Computed values

Formula  Space group  Case  Functional  Result  expt.
C29H23OP  Cc  at 0.5 GPa  rVV10  unit cell dimension a 15.47 angstrom; lattice constant b 9.486 angstrom; lattice parameter c 14.91 angstrom; density ρ 1.333 g cm⁻³; nearest-neighbor distance averaged over all atoms 1.150 angstrom; shortest O nearest-neighbour distance 1.513 angstrom  C29H23OP (Cc): a = 15.88, b = 9.954, c = 15.133 Å (single crystal, 273 K, single-crystal X-ray diffraction, on the paper's own axes)
AgAl7  Fm-3m  -  r2SCAN meta-GGA  unit cell dimension a 8.020 angstrom; density ρ 3.820 g cm⁻³; nearest-neighbor distance averaged over all atoms 2.836 angstrom  -
ZrRh6Al  P4/mmm  biaxially strained by +1% in the (001) plane  r2SCAN meta-GGA  unit cell dimension a 5.544 angstrom; lattice parameter c 3.803 angstrom; density ρ 10.45 g cm⁻³; nearest-neighbor distance averaged over all atoms 2.694 angstrom; shortest Rh nearest-neighbour distance 2.660 angstrom; longest Rh–neighbour distance in the first coordination sphere 2.884 angstrom  -
B2 VRu  Pm-3m  -  GGA-PBEsol  unit cell dimension a 2.971 angstrom; density ρ 9.627 g cm⁻³; nearest-neighbor distance averaged over all atoms 2.573 angstrom; mean interatomic distance between ruthenium and its 8 nearest neighbouring atoms 2.573 angstrom  a = 3 Å (diffraction)
CuAu-type NiPt  -  Pd incorporated on the Ni sublattice, 1-in-16 replacement  GGA-PBEsol  unit cell dimension a 2.684 angstrom; lattice parameter c 3.603 angstrom; average bond length at the dopant site (12 nearest neighbors) 2.675 angstrom; ΔV_atom/V_atom 1.067 %  -
EuAgSeF  P4/nmm  -  GGA-PBEsol  unit cell dimension a 4.062 angstrom; lattice parameter c 9.108 angstrom; density ρ 7.907 g cm⁻³; nearest-neighbor distance averaged over all atoms 2.619 angstrom  a = 4.154, c = 9.218 Å (293 K, diffraction)
MgHg5Te6  P3m1  under uniaxial strain of +0.5% in the [11-20] direction  r2SCAN meta-GGA  unit cell dimension a 4.631 angstrom; lattice parameter c 22.77 angstrom; density ρ 7.012 g cm⁻³; nearest-neighbor distance averaged over all atoms 2.837 angstrom; shortest Mg nearest-neighbour distance 2.807 angstrom; longest Mg–neighbour distance in the first coordination sphere 2.816 angstrom  -
KTaO3  Pm-3m  H substituting for O, 1 in 24  r2SCAN meta-GGA  unit cell dimension a 3.992 angstrom; average bond length at the dopant site (2 nearest neighbors) 2.070 angstrom; ΔV_atom/V_atom 0.138 %  -